hexagonal Ga₂BaO₄ (space group #182) by PBE -> formation energy -2.18 eV per atom
CrTiS2 (space group P21/m) by r2SCAN -> formation energy -1.23 eV per atom
hexagonal BeTiSi (space group #194) by r2SCAN -> formation energy -0.55 eV per atom
orthorhombic TaO₂I (space group #63) by HSE06 -> formation energy -2.24 eV per atom
trigonal AuMn₂Ba₂P₃ (space group #156) by r²SCAN+rVV10 -> formation energy -0.96 eV per atom
half-Heusler NiTiGe (space group #216) by PBE -> formation energy -0.68 eV per atom
tetragonal BaMgGeBi (space group #139) by r²SCAN+rVV10 -> formation energy -0.51 eV per atom
LiCuNbBr7 (space group P1) by r²SCAN+rVV10 -> formation energy -0.98 eV per atom
hexagonal NiGe (space group #194) by r2SCAN -> formation energy -0.24 eV per atom
hexagonal TiBaO₃ (space group #194) by r2SCAN -> formation energy -3.38 eV per atom [observed: TiBaO3 (P4mm): formation enthalpy -1659.8 kJ/mol (298 K)]
Rb2(N3)Br (space group I4/mmm) by PBEsol -> formation energy -0.70 eV per atom
trigonal Ti₂CN₄ (space group #164) by r2SCAN -> formation energy -1.02 eV per atom
tetragonal TlCs₃F₄ (space group #139) by r2SCAN -> formation energy -2.51 eV per atom
tetragonal Nb₂ZrHfN₄ (space group #119) by r2SCAN -> formation energy -1.51 eV per atom
LiCrCl2F (space group Pmmm) by r²SCAN+U -> formation energy -1.69 eV per atom
SbAsF6 (space group Fdd2) by r2SCAN -> formation energy -2.37 eV per atom
L12 Pt3Cu (space group Pm-3m) by r2SCAN -> formation energy -0.14 eV per atom
CsNaAs2 (space group P212121) by r2SCAN -> formation energy -0.57 eV per atom
tetragonal MgLi₂GeS₄ (space group #82) by r2SCAN -> formation energy -1.20 eV per atom
orthorhombic InI (space group #63) by revTPSS -> formation energy -0.51 eV per atom [observed: formation enthalpy -116.3 kJ/mol (298 K)]
trigonal Cd₂LaKO₄ (space group #164) by r2SCAN -> formation energy -2.01 eV per atom
cubic CrLiRb₂F₆ (space group #225) by r²SCAN+U -> formation energy -3.15 eV per atom
rhombohedral La₂SiTe (space group #166) by r²SCAN+rVV10 -> formation energy -1.36 eV per atom
trigonal InB₂N₂P (space group #156) by PBE -> formation energy -0.04 eV per atom
cubic Ir₂LiB (space group #225) by PBE -> formation energy -0.03 eV per atom
tetragonal Sr₅Si₃ (space group #140) by r2SCAN -> formation energy -0.48 eV per atom [observed: formation enthalpy -350 kJ/mol (powder, 298 K, Knudsen effusion mass spectrometry and weight loss)]
MgAgAs-type NiLuSb by LDA -> formation energy -0.95 eV per atom
Sc2Ir5SiB2 (space group P4/mbm) by r2SCAN -> formation energy -0.93 eV per atom
hexagonal TaNaSe₂ (space group #194) by r²SCAN+rVV10 -> formation energy -1.09 eV per atom
monoclinic Ir₂SiS₃ (space group #4) by r2SCAN -> formation energy -0.61 eV per atom
RbAgSb2Te4 (space group R-3m) by r²SCAN+rVV10 -> formation energy -0.34 eV per atom
LiSi (space group P-43m) by r²SCAN+rVV10 -> formation energy 0.25 eV per atom [observed: LiSi (I41/a): formation enthalpy -36.61 kJ/mol (powder, 298 K)]